Computed values

According to r²SCAN, Sc2Co3Pt (space group R-3m) has a colour CIELAB (L*) of 82, a colour CIELAB (a*) of 2, a colour CIELAB (b*) of 5 and a colour CIELAB (C*) of 5.
According to strained cells' stresses (r2SCAN), IrSbS3 (space group Pnma) (temperature: 600, bands: hse06, carriers: electrons, doping: 19) has a longitudinal modulus, as AMSET was given it of 107 GPa.
At the r²SCAN level, YRhInGa4 (space group P4/mmm) (remark: metallic, and in good metals electrons carry most of the heat) shows an electronic thermal conductivity by Wiedemann Franz at 300 K of 49 W/(m K), a bulk over shear modulus of 1.92, a longitudinal sound speed of 4.64 km/s, a transverse sound speed of 2.57 km/s, a mean sound speed of 2.87 km/s, a Debye temperature of 321 K and a minimum lattice thermal conductivity of 0.77 W/(m K).
At the PBEsol+U+SOC level, LuOH (space group F-43m) shows an electron effective mass of 0.56 electron masses.
At the r2SCAN with HSE06 band edges level, Sr vacancy in Sr3Sc2O6 (space group I4/mmm) (site 4e at 0 0 0.18) (remark: further charges may be stable) shows a transition level above valence band (-1/-2) of 0.81 eV and a transition level below conduction band (-1/-2) of 3.24 eV.
According to r²SCAN, SrPd5Sn2 (space group Immm) has a mean Bader basin volume (Sr) of 19.0 Å³, a mean Bader basin volume (Pd) of 20.3 Å³ and a mean Bader basin volume (Sn) of 19.7 Å³.
At the PET-OMat-S (machine-learned potential) level, AlNbO4 (space group C2/c) shows a bulk modulus of 207 GPa.
According to HSE, Li2AgNp3S8 (space group R3m) has a theoretical least direct gap of 1.20 eV.
At the r2SCAN+rVV10 level, C13H13N5O (space group P-1) shows a field gradient Vzz (O) of 17.2 ×10²¹ V/m², a field gradient's asymmetry (O) of 0.67, a quadrupole coupling size (O) of 10.7 MHz and a highest NQR line (O) of 2.98 MHz.
According to r2SCAN+rVV10, Ba2CePaSb4 (space group P2/m) has an electrons per atom (filled shells, Pa 5f) of 1.6, a band centre from the valence band top (filled shells, Pa 5f) of -1.08 eV, an electrons per atom (filled shells, Sb 5s) of 1.6, a band centre from the valence band top (filled shells, Sb 5s) of -8.52 eV, an electrons per atom (filled shells, Sb 5p) of 4.0 and a band centre from the valence band top (filled shells, Sb 5p) of -1.71 eV.
According to r²SCAN, CuGeO3 (space group Pbam) has a volume of 12.0 Å³ per atom. Experiment gives CuGeO3 (Pmma) a volume of 11.95 Å³/atom (diffraction).
At the r2SCAN+D3(BJ) level, C10H6N4O4 (space group Fmmm) (pressurized to 1.5 GPa) (remark: without LO-TO splitting) shows a highest zone-center phonon of 3221 cm⁻¹.
According to HSE, GaAlNAs (space group R3m) (on the lattice of GaAlNP) has a density of states within about 0.2 eV of the Fermi level of 0.076 states/eV per atom.
According to mTASK, Ca3Bi3As2PSe2S (space group P1) has an electron effective mass of 1.30 electron masses.
At the rev-vdW-DF2 level, BaVI4 (space group P2/m) (magnetic configuration: parallel) shows a largest spin moment on one atom of 2.619 μB.
According to r²SCAN, V4MoSi3 (space group I4/mcm) has a density of 6.014 g/cm³, a mean distance to the nearest neighbour of 2.442 Å, a lattice constant a of 9.386 Å, a lattice constant c of 4.814 Å and a mean distance from the V site to its 15 nearest neighbours of 2.808 Å.